Calculated properties

Crystal  Symmetry  Theory  Remark  E_form [eV atom⁻¹]  expt.
trigonal Pb3ZnSeTe3  P3m1  DFT (LDA)  -  -0.19  -
rhombohedral HfMo2Fe9  R-3m  DFT-r2SCAN  -  0.07  -
Ta2Fe3Co  R-3m  DFT-r2SCAN  -  -0.08  -
ScVCu4Ga2  P4/mmm  rMS-RPBEl  not the ground state; doubtful: it includes the strain energy of another functional's geometry  -0.12  -
tetragonal Cs2InBr4Cl  I4mm  DFT-HSE06  -  -1.58  -
monoclinic Ca2FeBiO6  C2/m  MS-B86bl  not the ground state; doubtful: it includes the strain energy of another functional's geometry  -1.69  -
monoclinic Nb3InSn  P2_1/m  DFT-r2SCAN  -  -0.13  -
cubic Fr2AgInCl6  Fm-3m  r²SCAN+rVV10  -  -1.73  -
triclinic V6O5F19  P1  r²SCAN+U+rVV10  -  -2.72  -
RuSb4  C2221  DFT-PBEsol  -  -0.09  -
tetragonal Be2TeSe  I-42d  DFT-r2SCAN  -  -0.67  -
cubic ScPdAgGa  F-43m  DFT-r2SCAN  -  -0.57  -
Ba2Bi2S5  C2/m  r²SCAN+rVV10  -  -1.30  -
Ba2LaTaO6  C2/m  DFT-r2SCAN  -  -3.38  -
orthorhombic CsAgMnTe2  Cmme  r²SCAN+rVV10  -  -0.73  -
monoclinic Ba5RhI5  C2/m  r²SCAN+rVV10  -  -1.49  -
orthorhombic Cd4Zn3S7  Imm2  DFT-PBEsol  -  -0.71  -
orthorhombic Sr2HfTe4  Pbam  DFT-PBEsol  -  -1.25  -
hexagonal manganese carbodiimide  P-6m2  SevenNet-l3i5 (machine-learned potential)  -  -0.08  -
Sc2SbTe  R-3m  LAK  doubtful: it includes the strain energy of another functional's geometry  -1.01  -
CeN  Fm-3m  DFT-r2SCAN  -  -1.70  formation enthalpy -78.2 kcal/mol (298 K)
Li3AcAs2  P-3m1  vdW-DF-cx  doubtful: it includes the strain energy of another functional's geometry  -1.00  -
InGa3TeSe3  Cm  HSE06+D3(BJ)  -  -0.54  -
trigonal Al3PSb2  P3m1  DFT-r2SCAN  -  -0.35  -
monoclinic Zn(NH3)2Cl  C2/c  r²SCAN+rVV10  -  -0.50  -
orthorhombic NpBC  Cmcm  DFT-r2SCAN  -  -0.48  -
tetragonal Sr2Pd4ZnGe3  P-4m2  DFT-r2SCAN  -  -0.71  -
stannite CZGSe  I-42m  SCAN  -  -0.39  -
tetragonal Mn3Fe3PtNi  P4mm  DFT-PBEsol  -  -0.03  -
tetragonal Mn3FePt4  P4/mmm  DFT (LDA)  not the ground state; doubtful: the cell isn't fully relaxed  -0.09  -
monoclinic Zn2Si2P3Sb  C2  DFT-r2SCAN  -  -0.26  -
orthorhombic rhodium germanide  -  AM05  -  -0.58  formation enthalpy -110 kJ/mol (by direct synthesis calorimetry)